First-principles data

compound; symmetry; system; theory; remark; result; measured
C16 Zr2Ni; I4/mcm; -; rev-vdW-DF2; -; "C33 167 GPa; C44 25.7 GPa; C66 8.3 GPa"; C33 144.8 GPa (single crystal, 293 K), C44 24 GPa (CuAl2 (C16) type), C66 9.66 GPa (single crystal, 293 K)
zinc blende AlP; F-43m; -; vdW-DF2; -; "C33 122 GPa; C44 63.7 GPa; C66 63.7 GPa"; -
rhombohedral PbGe3Si2N8; R3m; -; DFT-PBEsol; -; "C33 469.0 GPa; C44 113.7 GPa; ν (Hill average) 0.256; longitudinal sound velocity v_l (polycrystalline) 7.652 km/s; transverse wave speed c_T in a polycrystalline solid 4.384 km/s; θ_D^el 668.2 K"; -
trigonal Al3Co2; P-3m1; -; DFT-HSE06; -; "C33 311.1 GPa; C44 77.89 GPa; ν (Hill average) 0.272; longitudinal sound velocity v_l (polycrystalline) 7.305 km/s; transverse wave speed c_T in a polycrystalline solid 4.088 km/s; θ_D^el 573.9 K"; -
rhodochrosite (MnCO3); R-3c; -; HSE06+D3; D3 may have made this false; "C33 129 GPa; C44 44.9 GPa; C66 64.8 GPa"; C33 133 GPa (Brillouin scattering), C44 44.5 GPa (Brillouin scattering), C66 66 GPa (Brillouin scattering)
cattierite (CoS2); -; -; revPBE+D3; -; "C33 264 GPa; C44 85.2 GPa; C66 85.2 GPa"; -
tetragonal ordered Zr2Ge0.5Si0.5; I422; -; DFT-PBEsol; -; "C33 244.1 GPa; C44 113.3 GPa; direction-averaged ω_p 3.557 eV; Drude plasma frequency for light polarized in the basal plane 2.880 eV; c-axis Drude plasma frequency 4.624 eV; ⟨ρλ⟩ (orientational average) 18.68 10⁻¹⁶ Ω m²"; -
PdCrO2; R-3m; -; PBE+D3; -; "C33 512 GPa; C44 48.3 GPa; C66 61.1 GPa"; -
Zn4Si2O7(OH)2·H2O; Imm2; -; DFT-HSE06; -; "C33 120 GPa; C44 18.7 GPa; C66 25.1 GPa"; -
huntite-type YAl3(BO3)4; -; -; vdW-DF-cx; -; "C33 258 GPa; C44 72.7 GPa"; C33 270.9 GPa (295 K, ultrasonic pulse-echo), C44 74.9 GPa (295 K, ultrasonic pulse-echo)
LaPdBi; F-43m; -; revPBE; -; "C33 114 GPa; C44 26.9 GPa; C66 26.9 GPa"; -
SrMg4Ge3; P4/mmm; -; DFT-r2SCAN; -; "C33 109.9 GPa; C44 44.12 GPa; ν (Hill average) 0.186; longitudinal sound velocity v_l (polycrystalline) 5.468 km/s; transverse wave speed c_T in a polycrystalline solid 3.396 km/s; θ_D^el 394.7 K"; -
Ga3AlBAs5; R3m; on the lattice of Ga3AlBP5; DFT-PBEsol; -; "C33 241.7 GPa; C44 38.39 GPa; ν (Hill average) 0.334; longitudinal sound velocity v_l (polycrystalline) 5.840 km/s; transverse wave speed c_T in a polycrystalline solid 2.915 km/s; θ_D^el 368.3 K"; -
smithsonite (ZnCO3); R-3c; -; r2SCAN+D4; -; "C33 169 GPa; C44 47.3 GPa; C66 76.7 GPa"; -
Sr2Co2O5; Ima2; -; PBE0; -; "C33 195 GPa; C44 53.2 GPa; C66 62.5 GPa"; -
trigonal NbW5; P-3m1; -; DFT-PBEsol; -; "C33 471.1 GPa; C44 153.6 GPa; direction-averaged ω_p 7.498 eV; Drude plasma frequency for light polarized in the basal plane 7.523 eV; c-axis Drude plasma frequency 7.448 eV; ⟨ρλ⟩ (orientational average) 8.550 10⁻¹⁶ Ω m²"; -
rhombohedral Ca2RuZn3; R-3m; -; DFT-HSE06; -; "C33 119.8 GPa; C44 31.96 GPa; ν (Hill average) 0.324; longitudinal sound velocity v_l (polycrystalline) 4.462 km/s; transverse wave speed c_T in a polycrystalline solid 2.277 km/s; θ_D^el 284.2 K"; -
orthorhombic CaGeO3 perovskite; -; -; AM05; -; "C33 313 GPa; C44 118 GPa; C66 137 GPa"; -
Zr9Mo4O3; P63/mmc; -; DFT-HSE06; -; "C33 319.5 GPa; C44 75.67 GPa; ν (Hill average) 0.299"; -
bcc Ta; -; -; vdW-DF3-opt2; -; "C33 278 GPa; C44 71.9 GPa; C66 71.9 GPa"; C44 82 GPa (single crystal, 300 K)
tetragonal ZnIn2ZrN4; I-4; -; DFT-PBEsol; -; "C33 174.5 GPa; C44 68.28 GPa; ν (Hill average) 0.351; longitudinal sound velocity v_l (polycrystalline) 5.705 km/s; transverse wave speed c_T in a polycrystalline solid 2.730 km/s; θ_D^el 375.4 K"; -